- Ba10(AsO4)6(O2) (P-3): HSE06 computed E_gap 4.05 eV
- SrBaSb (I4/mmm): vdW-DF-cx (remark: doubtful: it includes the strain energy of another functional's geometry) formation energy per atom -0.98 eV/atom
- orthorhombic InGaS₃ (Cmc2₁, No. 36), +1.5% (010) biaxial strain: LDA computed direct gap E_g,dir 1.373 eV; vs experiment: unstrained InGaS3 (P61): band gap = 2.73 eV (imaging spectroscopic ellipsometry)
- triclinic V₉Te₈ (P1, No. 1): r2SCAN G-modulus 31 GPa, elastic modulus (E) 76 GPa
- tetragonal Ta₂NiPt₉ (P4/mmm, No. 123): r2SCAN atomic volume 15.2 A^3/atom
- tetragonal Ag₂MgSbS₄ (I4̄, No. 82): r2SCAN+rVV10 electron occupation of the 4d subshell per silver atom 9.8, normalized first moment of the occupied Ag 4d projected density of states about E_F -3.76 eV, electron occupation of the 5s subshell per antimony atom 1.7, normalized first moment of the occupied Sb 5s projected density of states about E_F -9.82 eV, electron occupation of the 5p subshell per antimony atom 2.3, electron occupation of the 3p subshell per sulfur atom 4.9
- hexagonal MoNiP₂ (P6₃/mmc, No. 194): r2SCAN G-modulus 117 GPa, elastic modulus (E) 293 GPa, lateral contraction ratio ν 0.26, crystallographic density D_x 6.72 g/cm^3, inverse volume compressibility 199 GPa, universal anisotropy 0.24
- ScRh4 (I4/m), (110) surface, 4.3 Å film: PBEsol computed E_gap 0.00 eV
- rhombohedral Zr₃Fe₇B₂ (R3̄m, No. 166): r2SCAN resistivity × MFP, worst axis 28.7 ×10⁻¹⁶ Ω m²
- monoclinic BaMg₁₁Pd (C2/m, No. 12): r2SCAN orbital-resolved DOS at E_F for Ba 5d (eV⁻¹ per Ba atom) 1.57, orbital-resolved DOS at E_F for Pd 4d (eV⁻¹ per Pd atom) 0.17
- CaSc2Pd2 (P4/mbm), (100) surface, 3.9 Å film: HSE06 (remark: doubtful: it includes the strain energy of another functional's geometry) E_surf 1.18 J/m^2
- cubic Rb₂KVH₆ (Fm3̄m, No. 225): HSE06 computed minimum direct energy gap 3.16 eV
- tetragonal Sr₂Cu₃O₄Br₂ (I4/mmm, No. 139): r2SCAN shifted to the HSE06 gap n_∞ 1.99, high-frequency relative permittivity 3.96, RI at 589 nm 2.09, static electronic birefringence 0.342, birefringence value (Δn) at λ = 589 nm 0.450, E_onset (direct absorption, α = 1/μm) 3.51 eV
- rhombohedral YMg₂Pt₄Al (R3̄m, No. 166): r2SCAN lightness (L*) 85, colour parameter a* 1, CIELAB b* (+ yellow, − blue) 9, C*_ab 9
- cubic PbS(110)/tetragonal PbTiO₃(100) stack, lattice match 2: r2SCAN+rVV10 ideal work of separation (W_sep) 0.871 J/m^2, shortest film–substrate distance 2.52 Å, interface dipole barrier -0.0451 eV
- monoclinic Ba₂InBiP (P2₁/m, No. 11): HSE06 computed E_gap 0.00 eV